Computed values

FeMn₃Nb₂ (Ama2)
functional: r2SCAN
density: 7.84 g/cm³
energy above competing phases: 7 meV/atom
cohesive energy: 4.55 eV/atom
states at Fermi level: 0.82 per eV per atom

CuV₂O₆ (copper metavanadate) (P4/mmm)
functional: r2SCAN
calculated least direct gap: 2.10 eV

skippenite (Bi2Se2Te) (R-3m), sheet, 3 layers
functional: rev-vdW-DF2
cleavage energy: 0.4 J/m2

Zn2SSe (P3m1)
functional: SevenNet-0 (machine-learned potential)
volume: 22 Å³/atom

KIn(CN2)2 (C2/c)
functional: r2SCAN
density: 3.28 g/cm³
energy above competing phases: -55 meV/atom
cohesive energy: 4.98 eV/atom

Sr4Ti3O10 (I4/mmm)
functional: HSE06
calculated band gap: 3.4 eV
experimental value: Sr4Ti3O10 (I4/mmm): band gap 3.39 eV (film, 49.3 nm, in the basal plane, ellipsometry and reflectivity)

orthorhombic calcium ferrate(IV), double counting: following, kelvin: 600
functional: PBEsol+DMFT at 600 K, paramagnetic
gap of the paramagnet by DMFT: 0.4 eV
paramagnet's largest lasting local moment along one axis by DMFT: 4.2 μB
largest instantaneous local moment along one axis by DMFT: 4.29 μB

AcCBr (C2/m)
functional: r2SCAN+rVV10
density: 6.44 g/cm³
energy above competing phases: 6 meV/atom
cohesive energy: 5.60 eV/atom
states at Fermi level: 0.36 per eV per atom

LaPdSb (F-43m)
functional: r2SCAN+rVV10
density: 7.76 g/cm³
energy above competing phases: 32 meV/atom
cohesive energy: 5.06 eV/atom

KCa2(HPO4)(H2PO4)3·2H2O (P1)
functional: r2SCAN
density: 2.37 g/cm³
energy above competing phases: 1 meV/atom
cohesive energy: 4.63 eV/atom

IrAgKF₇ (C2/c)
functional: r2SCAN
density: 4.58 g/cm³
energy above competing phases: 43 meV/atom
cohesive energy: 3.60 eV/atom

Sn2SeS (P21/m)
functional: r2SCAN+rVV10
volume: 26 Å³/atom